DFT results

- Be<sub>2</sub>Cd<sub>3</sub>Se<sub>3</sub>Te<sub>2</sub> (space group R3m, No. 160): PET-OMat-S (machine-learned potential) cell volume per atom 26.9 A^3/atom
- CrB-type TaB: TM cell volume per atom 11.2 A^3/atom; vs expt.: volume 11.21 Å³/atom (diffraction)
- ScCu4Si2 (space group P42/mnm): r²SCAN cell volume per atom 13.5 A^3/atom
- Ag<sub>0.25</sub>Cu<sub>1.75</sub>ZnSiS<sub>4</sub> (space group Pc, No. 7), substitutionally disordered alloy: r²SCAN cell volume per atom 18.3 A^3/atom
- TiCu<sub>2</sub> (space group P4/nmm, No. 129): PET-MAD-S 1.6 (machine-learned potential) cell volume per atom 13.3 A^3/atom
- Ca<sub>2</sub>Ir<sub>12</sub>Si<sub>7</sub> (space group P-6, No. 174): r²SCAN cell volume per atom 14.9 A^3/atom
- Al<sub>2</sub>B<sub>2</sub>PAs<sub>3</sub> (space group Cm, No. 8): r²SCAN cell volume per atom 17.5 A^3/atom
- In<sub>1.25</sub>Al<sub>0.75</sub>O<sub>3</sub> (space group R-3c, No. 167), substitutionally disordered alloy: r²SCAN cell volume per atom 11.1 A^3/atom
- MgGeO<sub>3</sub> (space group P2<sub>1</sub>/m, No. 11), at 3 gigapascals: r2SCAN+D3(BJ) cell volume per atom 11.3 A^3/atom; vs expt.: MgGeO3 (C2/c) at ambient pressure: volume 10.88 Å³/atom (293 K, diffraction)
- CsK2Cu3As2 (space group R-3m), at 8 GPa: PET-OMat-S (machine-learned potential) cell volume per atom 21.8 A^3/atom
- V6IrGe (space group Pm-3): r²SCAN cell volume per atom 13.4 A^3/atom
- InGa5Se5S (space group Cm), at 1 GPa: rVV10 cell volume per atom 25.1 A^3/atom
- C<sub>8</sub>H<sub>10</sub>N<sub>14</sub>O<sub>4</sub> (space group P-1, No. 2): rVV10 cell volume per atom 9.7 A^3/atom; vs expt.: volume 9.96 Å³/atom (150 K, diffraction)
- ZnIn<sub>2</sub>Te<sub>2</sub>Se<sub>2</sub> (space group C2, No. 5): r²SCAN cell volume per atom 31.0 A^3/atom
- Mg<sub>2</sub>FePd<sub>9</sub> (space group P4/mmm, No. 123): r²SCAN cell volume per atom 14.9 A^3/atom
- Ca<sub>6</sub>SnSiO<sub>2</sub> (space group P4/mmm, No. 123), (110) biaxial strain, ε = +2.4%: r²SCAN cell volume per atom 22.5 A^3/atom
- Mg<sub>6</sub>AgGa<sub>2</sub> (space group P-62m, No. 189): HSE cell volume per atom 20.0 A^3/atom
- Rb<sub>2</sub>Mn<sub>3</sub>O<sub>4</sub> (space group C2/c, No. 15): r²SCAN cell volume per atom 15.8 A^3/atom
- Tm<sub>3</sub>NiSi<sub>3</sub> (space group C2/m, No. 12): r²SCAN cell volume per atom 18.7 A^3/atom
- YInSbAsO8 (space group I-4m2): GGA-PBEsol cell volume per atom 13.3 A^3/atom
- BaIn2Al2 (space group P4/nmm): r²SCAN cell volume per atom 26.7 A^3/atom
- Ag2 Rb2 Se4 U1 (space group C2/m): r2SCAN+rVV10 cell volume per atom 27.8 A^3/atom
- D022 TaPd3 (space group I4/mmm): SevenNet-l3i5 (machine-learned potential) cell volume per atom 15.6 A^3/atom; vs expt.: volume 15.01 Å³/atom (diffraction)
- Ni<sub>2</sub>AgCu<sub>4</sub> (space group Imm2, No. 44): vdW-DF3-opt2 cell volume per atom 12.0 A^3/atom